Calculated properties

formula; space group; system; method; remark; result; lab value
tantalum (Ta); Im-3m; -; r2SCAN; -; "DOS within ~0.4 eV of EF 1.284 states/eV per atom; Hill shear modulus 63.34 GPa; VRH-averaged elastic modulus E 172.0 GPa; c11 268.5 GPa; c12 167.7 GPa; c44 73.78 GPa"; shear modulus 69 GPa (0 K), Young's modulus 185 GPa (annealed), C11 267 GPa (single crystal, 300 K), C12 158 GPa (bcc, single crystal), C44 82.5 GPa (at 25 °C, by ultrasonic pulse superposition, on a single crystal)
Cu2RhSc; P4/mmm; neutral vacant Rh site, 32-atom cell; PBEsol; -; DOS within ~0.4 eV of EF 0.353 states/eV per atom; -
Sn3IrCa; I4mm; -; HSE06; -; DOS within ~0.4 eV of EF 0.347 states/eV per atom; -
Cd2OTe; I-42d; -; PBEsol; -; DOS within ~0.4 eV of EF 0.214 states/eV per atom; -
Al2CuNiRu2; P4mm; at 5 GPa; WC; -; DOS within ~0.4 eV of EF 0.844 states/eV per atom; -
SrMgIrGe2; I-4m2; neutral Ir vacancy, 25-atom cell; optB88-vdW; -; DOS within ~0.4 eV of EF 0.523 states/eV per atom; -
AlTa2ZrC2; P63/mmc; neutral H in an interstitial position, 48-atom cell; LDA; doubtful: the average over energy may be far from the value at the Fermi level itself, and can even change the other way; DOS within ~0.4 eV of EF 0.285 states/eV per atom; -
Zn3AgBa2Sb4; C222; Sb-site Ge (site 1 of 3), 1 in 12; v2-sregTM; doubtful; DOS within ~0.4 eV of EF 0.228 states/eV per atom; -
Ti2Zr2TeSe4S3; Pm; -; r2SCAN+rVV10; -; DOS within ~0.4 eV of EF 0.241 states/eV per atom; -
Nb3Zn; Pm-3n; -; WC; -; DOS within ~0.4 eV of EF 1.301 states/eV per atom; -
MoSi2-type PdTi2; -; Ti-site Bi, 10% Bi; r2SCAN; -; DOS within ~0.4 eV of EF 0.750 states/eV per atom; -
AuCu7; P-6m2; -; BEEF-vdW; -; DOS within ~0.4 eV of EF 0.311 states/eV per atom; -